DFT results

DFT-HSE06 gives Au3InSb2 in I4/mmm a cell volume per atom of 23.2 Å³ per atom.
r2SCAN+rVV10 gives Cu3VSSe3 in R3m a cell volume per atom of 20.6 Å³ per atom.
DFT-r2SCAN predicts that AlNb3O8 in P-4m2 has a cell volume per atom of 12.4 Å³ per atom.
MS1 predicts that InGa2Al3Sb6 in R3 has a cell volume per atom of 30.3 Å³ per atom.
DFT-HSE06 predicts that MnPtBr6 in R-3 (remark: not the ground state) has a cell volume per atom of 26.9 Å³ per atom.
As measured, CsDyCdSe3 (Cmcm) has a volume of 31.00 Å³/atom (153 K, diffraction). optB86b-vdW gives CsDyCdSe3 in Cmcm a cell volume per atom of 30.9 Å³ per atom.
DFT-PBEsol gives SrPd5Ga2 in Immm (+1.2% biaxial strain in the (100) plane) a cell volume per atom of 17.6 Å³ per atom.
DFT-r2SCAN predicts that Rb2Cu3MgF12 in R-3m has a cell volume per atom of 14.4 Å³ per atom.
DFT-PBEsol gives Cd3Zn2STe4 in Cm (at 1 GPa) a cell volume per atom of 28.9 Å³ per atom.
As measured, C22H18B2 (P21/c) at ambient pressure has a volume of 9.31 Å³/atom (108 K, diffraction). PET-OMat-S+D3(BJ) (machine-learned potential) gives C22H18B2 in P21/c (at 4 GPa) (remark: doubtful: it relaxed to a cell whose proportions differ from the given one's by over 8%) a cell volume per atom of 7.5 Å³ per atom.
DFT (LDA) gives ClF in P21/c (remark: doubtful: it relaxed to a cell whose proportions differ from the given one's by over 8%) a cell volume per atom of 16.1 Å³ per atom.
DFT-PBEsol predicts that HgZn3Se4 in P-43m has a cell volume per atom of 23.8 Å³ per atom.
DFT-PBEsol predicts that Mg3Tl4Al2 in C2/m has a cell volume per atom of 23.3 Å³ per atom.
DFT-r2SCAN predicts that Sr2BiTaO6 in Fm-3m has a cell volume per atom of 15.4 Å³ per atom.
DFT-r2SCAN predicts that MoZr2N in Immm has a cell volume per atom of 16.8 Å³ per atom.
DFT-r2SCAN predicts that Y3MnRh8 in R3m has a cell volume per atom of 17.1 Å³ per atom.